The atomic electron affinity of boron (B) is 0.28 eV. Carbon (C)'s atomic electron affinity is 1.26 eV. Nitrogen (N) has no positive atomic electron affinity: its atomic anion is unbound. In the gas phase, oxygen (O) has an atomic electron affinity of 1.46 eV as a free atom. What is the atomic electron affinity of fluorine (F)? It is 3.40 eV. Neon (Ne) has no positive atomic electron affinity: its atomic anion is unbound.